Computed values

We ran HSE on Na2ZnMn2O6 in C2/m and found that its max. abs. magnetic moment per Mn atom (within atomic spheres) is 2.69 μB. We ran HSE on Rb2TaCl6 in I4/mmm and found that its max. abs. magnetic moment per Ta atom (within atomic spheres) is 0.54 μB. When cubic perovskite SrFeO3 in Pm-3m is calculated with HSE, the max. abs. magnetic moment per Fe atom (within atomic spheres) is 3.53 μB. In the lab, SrFeO3 (Pm-3m) shows an ordered moment of 2.96 μB (cubic perovskite, single crystal, for Fe, 2 K, single-crystal neutron diffraction). When RuO2 in P21/c is calculated with HSE, the max. abs. magnetic moment per Ru atom (within atomic spheres) is 0.81 μB. When TlCu6O8Cl in Fm-3m is calculated with HSE, the max. abs. magnetic moment per Cu atom (within atomic spheres) is 0.72 μB. We ran HSE on CsPdRu2O8 in C2/m and found that its max. abs. magnetic moment per Ru atom (within atomic spheres) is 0.67 μB, its max. abs. magnetic moment per Pd atom (within atomic spheres) is 0.53 μB and its max. abs. magnetic moment per O atom (within atomic spheres) is 0.23 μB. We ran HSE on Y3Zr2N4 in P-3m1 and found that its max. abs. magnetic moment per Y atom (within atomic spheres) is 0.12 μB. We ran HSE on CsYCoCl6 in C2 and found that its max. abs. magnetic moment per Co atom (within atomic spheres) is 2.70 μB. We ran HSE on CsNaTcO4 in I-4 and found that its max. abs. magnetic moment per Tc atom (within atomic spheres) is 0.41 μB. We ran HSE on LiMoF6 in C2/m and found that its max. abs. magnetic moment per Mo atom (within atomic spheres) is 0.53 μB. When PbCrNbO6 in P-31c is calculated with HSE, the max. abs. magnetic moment per Cr atom (within atomic spheres) is 2.40 μB. When NaNb2WO8 in P-1 is calculated with HSE, the max. abs. magnetic moment per W atom (within atomic spheres) is 0.35 μB. When Li3Fe3O8 in C2/m is calculated with HSE, the max. abs. magnetic moment per Fe atom (within atomic spheres) is 3.31 μB and the max. abs. magnetic moment per O atom (within atomic spheres) is 0.25 μB. When Bi2NiUO8 in Cmmm is calculated with HSE, the max. abs. magnetic moment per Ni atom (within atomic spheres) is 1.72 μB and the max. abs. magnetic moment per O atom (within atomic spheres) is 0.12 μB. When Li2SrVCl6 in R3 is calculated with HSE, the max. abs. magnetic moment per V atom (within atomic spheres) is 2.52 μB. When triple perovskite Sr3NiTa2O9 is calculated with HSE, the max. abs. magnetic moment per Ni atom (within atomic spheres) is 1.73 μB. When BaYCo4O7 in Cc is calculated with HSE, the max. abs. magnetic moment per Co atom (within atomic spheres) is 2.86 μB and the max. abs. magnetic moment per O atom (within atomic spheres) is 0.22 μB. In experiments on BaYCo4O7 (orthorhombic Pbn2_1, Pna21), the ordered moment is 3.29 μB (for Co, 2 K, Co in triangular layers, neutron diffraction). When KAgMnBr4 in P21/m is calculated with HSE, the max. abs. magnetic moment per Mn atom (within atomic spheres) is 4.40 μB. We ran HSE on FrNiO2 in C2/m and found that its max. abs. magnetic moment per Ni atom (within atomic spheres) is 0.81 μB. When NaCa2MnBr8 in P2/m is calculated with HSE, the max. abs. magnetic moment per Mn atom (within atomic spheres) is 4.01 μB. When Rb3CrCl7 in P4/mbm is calculated with HSE, the max. abs. magnetic moment per Cr atom (within atomic spheres) is 2.09 μB. When Rb2NaNiF6 in I4/mmm is calculated with HSE, the max. abs. magnetic moment per Ni atom (within atomic spheres) is 0.84 μB. When Tl2PbCuF6 in P-1 is calculated with HSE, the max. abs. magnetic moment per Cu atom (within atomic spheres) is 0.82 μB. We ran HSE on Y2CuGe2O8 in Cm and found that its max. abs. magnetic moment per Cu atom (within atomic spheres) is 0.73 μB.